Calculated properties

LiHgI3 [Cmc21] | r²SCAN+rVV10 | atomic volume: 34.7 A^3/atom
Co3Au7 [C2/m] | MACE-MPA-0 (machine-learned potential) | atomic volume: 16.3 A^3/atom
Pd6AuZn2 [P42/mnm] | r²SCAN | atomic volume: 14.9 A^3/atom
ordered Zr₀.₅Ti₀.₅C [No. 164] | r²SCAN | atomic volume: 11.5 A^3/atom
WNa₃O₄Cl [No. 129] | r²SCANh | atomic volume: 16.4 A^3/atom; vs lab value: volume = 16.83 Å³/atom (293 K, diffraction)
Al₃Au₂CuHf₃ [No. 189] | r²SCAN | atomic volume: 17.5 A^3/atom
SnY₂C [No. 194] | HSE06 | atomic volume: 22.4 A^3/atom
C20H19Br [Pc] | r²SCAN+rVV10 | atomic volume: 9.3 A^3/atom
Zr₂Se [No. 194] | r²SCAN | atomic volume: 21.9 A^3/atom; vs lab value: Zr2Se (Pnnm): volume = 19.98 Å³/atom (diffraction)
Cu₃WAs₄ [No. 8] | r²SCAN+rVV10 | atomic volume: 16.6 A^3/atom
WTl₂F₆ [No. 14] | r²SCAN+U | atomic volume: 18.9 A^3/atom
BiSn₂Ag₆Pd₃ [No. 156] | PBEsol | atomic volume: 18.0 A^3/atom